Calculations on KAgNpTe<sub>3</sub> (Cmcm, no. 63) with r²SCAN+rVV10 shifted to the HSE06 gap yield a computed offset of the absorption onset above the band gap of 0.28 eV, a photon energy at which the direct absorption coefficient reaches 10 μm⁻¹ of 1.73 eV, a 589 nm absorption coefficient due to k-conserving transitions of 17 per μm and an ideal solar conversion efficiency of a 0.5 micron thick PV cell without phonon-assisted absorption of 25.1 %. Calculations on MgPt2Sn3 (I-42d) with PBEsol yield a density ρ of 9.97 g/cc, an energy relative to competing phases of -2 meV/atom and a total density of states (TDOS) at E<sub>F</sub> of 0.45 per eV per atom. Calculations on a-Ta<sub>2</sub>O<sub>5</sub>-Ga<sub>2</sub>O<sub>3</sub>-Bi<sub>2</sub>O<sub>3</sub> (26 mol% Ga<sub>2</sub>O<sub>3</sub> and 22 mol% Bi<sub>2</sub>O<sub>3</sub>, balance Ta<sub>2</sub>O<sub>5</sub>) with r²SCAN+rVV10 (remark: a learned potential made the glass) yield a minimum thermal conductivity κ<sub>min</sub> at 300 K from the Cahill model of 0.68 W m⁻¹ K⁻¹, a high-temperature minimum thermal conductivity (Cahill model) of 0.72 W m⁻¹ K⁻¹, a longitudinal sound velocity v<sub>l</sub> of 3.65 km/s and a shear wave velocity of 1.98 km/s. Calculations on a-HfO<sub>2</sub>-BaO-TiO<sub>2</sub> (18 mol% BaO and 12 mol% TiO<sub>2</sub>, balance HfO<sub>2</sub>) with r²SCAN+rVV10 (remark: a learned potential made the glass; this method failed its lab check; its conductivities tend to be low) yield a harmonic (Allen-Feldman) thermal conductivity at 600 K of 0.797 W m⁻¹ K⁻¹. With PBEsol, we obtain for Ba<sub>2</sub>ScNbO<sub>6</sub> (C2/m, no. 12) (lattice fixed to that of Sr<sub>2</sub>ScNbO<sub>6</sub>) a lowest q = 0 optical phonon frequency ν<sub>opt</sub> (minus sign if imaginary) of 53.68 cm-1, an ε<sub>∞</sub> (isotropic average) of 5.267 and a polarization-averaged long-wavelength refractive index of 2.295. With r²SCAN, we obtain for Ca<sub>3</sub>Mg<sub>7</sub>Cu<sub>2</sub> (R-3m, no. 166) an atomic volume of 24.7 Å3/atom. With r²SCAN+rVV10, we obtain for orthorhombic silicon diphosphide (Pbam, no. 55) (at 300 kelvin) a frequency at which the normalised accumulated lattice thermal conductivity for 100 nm crystallites reaches 50% of 112 cm-1 and a frequency at which the normalised accumulated lattice thermal conductivity for 100 nm crystallites reaches 90% of 210 cm-1. Calculations on a-Ge<sub>49</sub>Sb<sub>7</sub>Se<sub>22</sub>Te<sub>22</sub> with r²SCAN+rVV10 (remark: a learned potential made the glass) yield a density ρ of 5.227 g/cc, an elastic modulus of 32.807 GPa, an average number of nearest neighbors per atom of 3.080, an average nearest-neighbor bond length of 2.585 angstrom and an energy of formation ΔE<sub>f</sub> of 0.001 eV/atom. With r²SCAN+U, we obtain for MgZn2Ti3O8 (C2/m) a Zn 3d orbital occupancy per atom of 9.9, a normalized first moment of the occupied Zn 3d projected density of states about the VBM of -6.80 eV, a Ti 3d orbital occupancy per atom of 2.1, a normalized first moment of the occupied Ti 3d projected density of states about the VBM of -4.28 eV, an O 2p orbital occupancy per atom of 5.2 and a normalized first moment of the occupied O 2p projected density of states about the VBM of -5.09 eV. With r²SCAN, we obtain for Ni<sub>5</sub>Pt<sub>7</sub> (Pmmm, no. 47) a Fermi-level DOS projected onto Ni 3d orbitals (per eV per Ni atom) of 1.06 and a Fermi-level DOS projected onto Pt 5d orbitals (per eV per Pt atom) of 0.83. Calculations on holes in Bi<sub>2</sub>TiO<sub>5</sub> (Cmc2<sub>1</sub>, no. 36) with r²SCAN+SOC yield a largest ratio of power factor to scattering time at 300 K of 7.8 ×10¹⁰ W/(m K² s), a largest ratio of power factor to scattering time at 600 K of 17 ×10¹⁰ W/(m K² s) and a largest ratio of power factor to scattering time at 900 K of 20 ×10¹⁰ W/(m K² s). With HSE06, we obtain for a substitutional Si impurity at the Y site in cubic yttrium oxide (Ia-3, no. 206) a spin magnetic moment in the +2 charge state of 1 Bohr magnetons, a spin magnetic moment in the +1 charge state of 0 Bohr magnetons and a spin magnetic moment in the -1 charge state of 0 Bohr magnetons. With PBEsol, we obtain for ScZrRuCo (1 1 0) (P4mm, no. 99) (thickness t = 4.5 Å) a mean distance to the closest neighbouring atom of 2.499 angstrom, a film thickness (nucleus to nucleus) of 2.319 angstrom and a shortest interatomic distance of 2.451 angstrom. With r²SCAN, we obtain for Rh<sub>4</sub>IrCu (C2/m, no. 12) a product of resistivity and electron mean free path along the least favourable axis of 7.59 ×10⁻¹⁶ Ω m² and a degree of spin polarization of the current of -1 %. In the lab, TiSe (P63/mmc) shows a volume of 17.06 Å³/atom (diffraction). With LDA, we obtain for TiSe (titanium monoselenide) (P4/mmm, no. 123) an atomic volume of 15.6 Å3/atom. Calculations on Ba(N<sub>3</sub>)<sub>2</sub> (barium azide) (P2<sub>1</sub>/m, no. 11) with r²SCAN yield a Bader volume averaged over Ba sites of 25.0 Å^3 and a Bader volume averaged over N sites of 14.5 Å^3. Calculations on a substitutional Sb impurity at the S site in stannite copper zinc silicon sulfide (I-42m, no. 121) (1-in-16 replacement) with r²SCAN+D3(BJ)-ATM (remark: doubtful: it includes the strain energy of another functional's geometry) yield a substitutional energy of 2.69 eV. With r²SCAN, we obtain for Ni<sub>2</sub>CuZn<sub>3</sub> (1 0 0) (P4/mmm, no. 123) (terminated by half a layer of Ni<sub>2</sub>Cu, with 3 Zn beneath) an E<sub>surf</sub> of 1.82 J m⁻². With r²SCAN, we obtain for β-zinc pyrovanadate (0 2 1) (C2/m, no. 12) (O-terminated, with O beneath) an E<sub>surf</sub> of 0.50 J m⁻². With HSE06+SOC, we obtain for the interface of GaPSb (43.75% Sb) with Ge on a (110) Ge substrate a valence band offset ΔE<sub>v</sub> (positive if lower in the second layer) of -0.275 eV, a computed band gap E<sub>g</sub> of the first layer of 1.207 eV and a computed band gap E<sub>g</sub> of the second layer of 0.716 eV. With r²SCAN, we obtain for Pt<sub>3</sub>Cu<sub>2</sub>Al (Cmmm, no. 65) a shortest Pt–Al bond length of 2.58 angstrom and a shortest Pt–Cu bond length of 2.60 angstrom. With r²SCAN, we obtain for AgAu<sub>2</sub>Zn<sub>4</sub> (P2<sub>1</sub>/m, no. 11) a hyperbolic bandwidth of 0.00 eV and an absorptive part ε<sub>2</sub> of the interband dielectric function averaged from 800 to 2500 nm of 59. With r²SCAN+rVV10, we obtain for C6H8Ag2N4O6S (P-1) a distance to the convex hull of 294 meV/atom, a crystal binding energy relative to isolated atoms of 4.49 eV/atom and a density ρ of 2.89 g/cc. With r²SCAN, we obtain for Pd<sub>5</sub>AgAu<sub>6</sub> (Cmmm, no. 65) a modulus of elasticity in shear of 39.8 GPa, a Young's modulus E of 110 GPa, a Poisson's ratio of 0.39, a density ρ of 15.4 g/cc, a bulk modulus (K) of 162 GPa and a universal anisotropy of 1.3. Calculations on electrons in Cu<sub>2</sub>HgSiTe<sub>2</sub>Se<sub>2</sub> (C2, no. 5) with HSE06+SOC yield a largest ratio of power factor to scattering time at 300 K of 4.1 ×10¹⁰ W/(m K² s), a largest ratio of power factor to scattering time at 600 K of 14 ×10¹⁰ W/(m K² s) and a largest ratio of power factor to scattering time at 900 K of 26 ×10¹⁰ W/(m K² s). With r²SCAN, we obtain for V<sub>2</sub>PdGa (P4/mmm, no. 123) a shortest Pd–Ga bond length of 2.58 angstrom and a distance between nearest vanadium atoms of 2.58 angstrom. With r²SCAN, we obtain for YInSn<sub>2</sub> (P4/mmm, no. 123) a free-carrier plasma frequency of 6.86 eV, a root mean square (RMS) electron velocity on the Fermi surface of 10.5 ×10⁵ m/s, a ρ<sub>0λ</sub> product of 11.7 ×10⁻¹⁶ Ω m², a lowest plasma frequency ω<sub>p</sub> of 6.84 eV, a largest intraband plasma frequency of 6.89 eV and a ρλ product along the best axis of 11.7 ×10⁻¹⁶ Ω m². With r²SCAN+rVV10, we obtain for Ba4ZrAs4 (P42/nmc) a magnitude of the Zr quadrupole coupling constant of 5.92 MHz, a highest-frequency Zr NQR line of 1.78 MHz, a main component V<sub>zz</sub> of the EFG tensor at As of -5.29 ×10²¹ V/m², an arsenic electric field gradient (EFG) asymmetry parameter of 0.83, a magnitude of the As quadrupole coupling constant of 39.8 MHz and a highest-frequency As NQR line of 22.1 MHz. Calculations on Ti<sub>6</sub>N (Cmmm, no. 65) with HSE12 yield a lowest q = 0 optical phonon frequency ν<sub>opt</sub> (minus sign if imaginary) of 104.4 cm-1. With r²SCAN, we obtain for Sc<sub>2</sub>O<sub>2</sub>(SeO<sub>3</sub>) (P2<sub>1</sub>/c, no. 14) an ω<sub>LO</sub>,max of 910 cm-1. With r²SCAN+U, we obtain for the (1 0 0) surface plane of FeF<sub>3</sub> (iron(III) fluoride) (Pm-3m, no. 221) (terminated by half a layer of F, with FeF<sub>2</sub> beneath, from the bulk band edges) a surface electron affinity (EA) of 6.53 eV. Calculations on holes in HgZn2S3 (Fdd2) with r²SCAN+SOC yield a largest ratio of power factor to scattering time at 300 K of 15 ×10¹⁰ W/(m K² s), a largest ratio of power factor to scattering time at 600 K of 37 ×10¹⁰ W/(m K² s) and a largest ratio of power factor to scattering time at 900 K of 57 ×10¹⁰ W/(m K² s).